[r²SCAN] ordered LiGe₀.₅Si₀.₅S₂ in Pmn2₁: energy above the hull (EAH) = 33 meV atom⁻¹, atomization energy per atom = 3.89 eV/atom, ρ_calc = 2.47 g/cm³
[r2SCAN+U] FeTi₂O₅ in C2/c: Bader partial charge averaged over Fe sites = 1.53 e, Bader partial charge averaged over Ti sites = 2.37 e, Bader partial charge averaged over O sites = -1.25 e
[r2SCAN+U] Ra₂FeNpO₆ in I4/mmm: computed band gap = 1.31 eV
[PBE+D3] WTe₂ in Pmn2₁: formation energy from the elements = -0.08 eV/atom; vs lab value: formation enthalpy = -38 kJ/mol (single crystal, 298.15 K, fluorine combustion calorimetry)
[r²SCAN] Sc₁₁Nb₃O₂₄ in P1: bulk modulus B_0 = 182 GPa
[PBE0] hexagonal La2O3 in P-3m1, La vacancy (remark: the host may rearrange around v_La(-1)): (−1/−3) transition level above the valence band = 1.91 eV
[r2SCAN+rVV10] NaLa₄Se₅ in I4/m: N(E_F) = 0.40 per eV per atom
[r²SCAN] Sc₂AuAg₃ in P4mm, gallium replacing gold (Ga(Au)), 1 in every 4 substituted: lattice parameter along the a axis = 3.531 Å, lattice parameter c = 8.880 Å, ⟨d_NN⟩ (dopant site, 10-fold coordination) = 2.902 Å, change in average atomic volume = -0.164 %
[HSE] TlBiNiCl₆ in P312: largest unsigned sphere-projected magnetic moment among nickel sites = 1.70 Bohr magnetons
[HSE] K2PtH4 in P4/mmm: computed smallest valence-to-conduction band separation at the same k-point = 2.30 eV
[DFT-LDA] GaAlNP in R3m: volume per atom = 15.2 A^3/atom
[r2SCAN+rVV10] monoclinic VTe2 in C2/m: maximum ρλ over the transport axes = 46.9 ×10⁻¹⁶ Ω m², spin polarisation of the current = -42 %
[r²SCAN] Ho₂PdGe₆ in Amm2: N(E_F) = 0.22 per eV per atom
[r²SCAN] ZnCrO₄ in Cmcm: DOS effective mass m_d* of the conduction band = 2.7 m_e, 300 K effective density of conduction-band states N_C = 1.1e+20 cm⁻³, gap to the next-higher conduction band = 0.18 eV, m_h* = 1.6 m_e, m_h* (DOS) = 1.5 m_e, effective density of states in the valence band at room temperature = 4.6e+19 cm⁻³
[r2SCAN with HSE06 band edges] CaTiTeO6 in P312, Ca on Ti's site, in the growth that favours it most (remark: further charges may be stable): E_f(q = -1, E_F = E_VBM) = 6.33 eV, E_f(q = -2, E_F = E_VBM) = 8.58 eV
[GGA-PBEsol] AlB₄N₅ in R3m: lowest zone-center optical phonon frequency (negative if imaginary) = 173.3 cm^-1, orientationally averaged electronic relative permittivity ε_r,∞ = 4.834, Tr(κ_L)/3 at room temperature = 204.5 W/m-K, basal-plane (⊥ c) lattice thermal conductivity at room temperature = 268.3 W/m-K, average lattice thermal conductivity of the isotopically pure crystal at room temperature = 248.1 W/m-K, zero-frequency electronic refractive index (directional average) = 2.199
[MACE-MPA-0 (machine-learned potential)] Hf3Fe2Ni in P4/mmm (remark: without LO-TO splitting): highest phonon wavenumber at q = 0 (without LO–TO splitting) = 197 cm^-1
[r²SCAN] ordered TaW₀.₅Mo₀.₅C₂ in P3m1, using the Ta₂WMoN₄ cell parameters: density of states N(E) averaged over approximately E_F ± 0.2 eV = 0.570 states/eV per atom
[r²SCAN] Cu₂ZnSiTe₂Se₂ in C2: lattice thermal conductivity along the most conductive direction at room temperature (BTE, r2SCAN) = 6.06 W/m-K
[r2SCAN shifted to the HSE06 gap] LaAl4Cm3O12 in R32: n_o(589 nm) = 2.05, n_c(589 nm) = 2.02
[r²SCAN] La₄Fe₃IrSi₄ in P-4m2: maximum ρλ over the transport axes = 35.5 ×10⁻¹⁶ Ω m²
[PBE0] K₃Cu₃Th₂S₇ in Cmcm, at the r2SCAN geometry: computed smallest valence-to-conduction band separation at the same k-point = 3.04 eV; vs lab value: optical gap = 2.49 eV (at an unstated temperature, by optical spectroscopy)
[WC] Fr₂MoAgCl₆ in Fm-3m, using the Fr₂MoAgBr₆ cell parameters: largest local spin magnetic moment μ_spin = 2.201 Bohr magnetons
[r2SCAN+rVV10] (100) BaSrMgAsP surface in Cmc2₁, top layer BaSrMgAsP, then BaSrMgAsP: occupied surface-state energy relative to the VBM = 0.17 eV, isotropic part of the surface stress tensor (positive for tension) = 0.1 N/m
[r²SCAN] Rb₂TiF₆ in P6₃mc: ε_∞ = 2.20, ionic dielectric constant = 4.38, refractive index n = 1.48, n_max − n_min = 0.016, sub-bandgap reflectance = 0.038, clamped-ion polarisability = 10.2 Å³ per formula unit
[r2SCAN+rVV10 with HSE06 band edges] chalcopyrite AgGaSe₂, antisite silver on the gallium sublattice (Ag(Ga)) (remark: further charges may be stable): unpaired-spin count for q = -1 = 1, unpaired-spin count for q = -2 = 0.00
[r2SCAN shifted to the HSE06 gap] FeP₄ in C2/c: computed offset of the absorption onset above the band gap = 0.38 eV, threshold energy for direct absorption of 10 per micrometer = 2.47 eV, absorption coefficient at 589 nm from direct transitions = 0.00 per μm, ideal solar cell efficiency for a 0.5 μm thick absorber with direct absorption only = 14.2 %
[r2SCAN+rVV10] Rb₂Ga₂Se₃ in C2/m: DOS effective mass m_d* of the conduction band = 0.29 m_e, 300 K effective density of conduction-band states N_C = 3.9e+18 cm⁻³, gap to the next-higher conduction band = 1.35 eV, m_h* = 0.72 m_e, m_h* (DOS) = 1.1 m_e, effective density of states in the valence band at room temperature = 2.8e+19 cm⁻³
[r2SCAN+rVV10] InTe in R-3m: splitting of the top two valence bands = 0.99 eV
[r²SCAN] Ba2CaZn3Ge4 in P-4m2: partial DOS of Ba 5d states at E_F per eV and Ba atom = 0.26, partial DOS of Ca 3d states at E_F per eV and Ca atom = 0.34, partial DOS of Zn 3d states at E_F per eV and Zn atom = 0.017, partial DOS of Ge 4s states at E_F per eV and Ge atom = 0.030, partial DOS of Ge 4p states at E_F per eV and Ge atom = 0.55
[r²SCAN] La₆CoCu₂ in P2₁/c: principal EFG component V_zz at the Co site = -6.51 ×10²¹ V/m², EFG asymmetry (Co) = 0.17, abs(C_Q) for Co = 66.1 MHz, highest Co NQR frequency = 14.1 MHz, principal EFG component V_zz at the Cu site = 2.49 ×10²¹ V/m², EFG asymmetry (Cu) = 0.72
[r²SCAN] CaZn₃ in Pnma: principal EFG component V_zz at the Ca site = 1.01 ×10²¹ V/m², EFG asymmetry (Ca) = 0.38, abs(C_Q) for Ca = 0.993 MHz, highest Ca NQR frequency = 0.210 MHz